compound	space group	method	result	measured
YScAs2	R-3m, No. 166	r2SCAN	energy above hull (E_hull) 17 meV per atom; cohesion energy 5.16 eV/atom; electronic DOS g(E_F) 0.09 per eV per atom; γ_bare 0.88 mJ/(mol K²); ρ 5.22 g/cc	-
β-NbPt3	-	r2SCAN	energy above hull (E_hull) 0.0 meV per atom; cohesion energy 6.59 eV/atom; electronic DOS g(E_F) 0.40 per eV per atom; γ_bare 3.80 mJ/(mol K²); ρ 17.99 g/cc; heat of formation with spin-orbit effects included -0.701 eV/atom	-
La4Y3	Immm	r2SCAN	energy above hull (E_hull) 32 meV per atom; cohesion energy 3.98 eV/atom; electronic DOS g(E_F) 1.12 per eV per atom; γ_bare 18.55 mJ/(mol K²); ρ 5.34 g/cc	-
ordered CuTe0.5S0.5	R3m, No. 160	r2SCAN	energy above hull (E_hull) 39 meV per atom; cohesion energy 3.41 eV/atom; electronic DOS g(E_F) 0.82 per eV per atom; γ_bare 3.88 mJ/(mol K²); ρ 5.76 g/cc; heat of formation with spin-orbit effects included -0.154 eV/atom	-
Li2US3	C2/m, No. 12	r2SCAN	energy above hull (E_hull) 0.0 meV per atom; cohesion energy 4.61 eV/atom; electronic DOS g(E_F) 0.17 per eV per atom; γ_bare 2.34 mJ/(mol K²); ρ 4.79 g/cc; heat of formation with spin-orbit effects included -1.700 eV/atom	-
LaRu2P2	I4/mmm, No. 139	r2SCAN	energy above hull (E_hull) 0.0 meV per atom; cohesion energy 5.81 eV/atom; electronic DOS g(E_F) 0.54 per eV per atom; γ_bare 6.35 mJ/(mol K²); ρ 7.53 g/cc	Sommerfeld coefficient = 11.5 mJ/(mol K²) (by heat capacity, on single crystals)
Sr2MnPt4Si3	P-4m2, No. 115	r2SCAN	energy above hull (E_hull) 46 meV per atom; cohesion energy 5.29 eV/atom; electronic DOS g(E_F) 0.37 per eV per atom; γ_bare 8.7 mJ/(mol K²); ρ 9.73 g/cc; heat of formation with spin-orbit effects included -0.918 eV/atom	-
ScNb2B6	P6/mmm	r2SCAN	energy above hull (E_hull) 1 meV per atom; cohesion energy 6.90 eV/atom; electronic DOS g(E_F) 0.22 per eV per atom; γ_bare 4.59 mJ/(mol K²); ρ 5.83 g/cc	-